Simulation summary

In experiments on Nb (Im-3m), the linear thermal expansion coefficient is 7.31 10⁻⁶/K (293 K), the Grüneisen parameter is 1.59 (298 K, ultrasonic bulk modulus with handbook expansion and heat capacity), the heat capacity is 5.95 cal/(mol K) (A2, 298 K) and the standard entropy is 36.5 J/(mol K) (298 K). According to LDA, Nb (Im-3m) has a mean linear thermal expansion coefficient at 300 K of 6.971 10⁻⁶/K, a mean Grüneisen parameter at 300 K of 1.674, a heat capacity at constant pressure at 300 K of 25.00 J/(mol K) and an entropy at 298.15 K of 35.20 J/(mol K).
At the PBEsol level, sulvanite-type Cu3NbS4 shows a lowest optical phonon at the zone centre (negative if imaginary) of 91.71 cm⁻¹, a mean linear thermal expansion coefficient at 300 K of 11.60 10⁻⁶/K, a mean Grüneisen parameter at 300 K of 0.853, a heat capacity at constant pressure at 300 K of 180.72 J/(mol K) and an entropy at 298.15 K of 235.12 J/(mol K).
According to PBEsol, quasi-harmonic to first order, at constant pressure, with the electrons' part, if any, Pr3InO (Pm-3m) has a heat capacity at constant pressure at 300 K by PBEsol of 120.5 J/(mol K).
Experiment gives NaCl (Fm-3m) a linear thermal expansion coefficient of 41 10⁻⁶/K, a Grüneisen parameter of 1.55, a heat capacity of 49 J/(mol K) (halite, single crystal, 293 K) and a standard entropy of 72.1 J/(mol K) (halite, 298.15 K). According to PET-OMAD-S (machine-learned potential), rocksalt NaCl has a mean linear thermal expansion coefficient at 300 K of 36.87 10⁻⁶/K, a mean Grüneisen parameter at 300 K of 1.542, a heat capacity at constant pressure at 300 K of 50.32 J/(mol K) and an entropy at 298.15 K of 72.28 J/(mol K).
According to PBEsol, Mo3Ni (Pm-3m) has a lowest optical phonon at the zone centre (negative if imaginary) of 191.2 cm⁻¹, a mean linear thermal expansion coefficient at 300 K of 7.484 10⁻⁶/K, a mean Grüneisen parameter at 300 K of 2.086, a heat capacity at constant pressure at 300 K of 97.32 J/(mol K) and an entropy at 298.15 K of 128.40 J/(mol K).
According to a learned potential, harmonic, at constant volume, on a structure that the potential relaxed and DFT didn't, Ba2PdBiS (P6_3/mmc) has a harmonic heat capacity at 298 K by a learned potential of 121.5 J/(mol K).
At the a learned potential, quasi-harmonic to first order, at constant pressure, on a structure that the potential relaxed and DFT didn't level, LuGaTe2 (Fd-3m) shows a heat capacity at constant pressure at 300 K by a learned potential of 100.4 J/(mol K).
According to a learned potential, harmonic, at constant volume, on a structure that the potential relaxed and DFT didn't, NiIr2Be3 (Cmcm) (element: Ni) has a harmonic heat capacity at 298 K by a learned potential of 120.6 J/(mol K).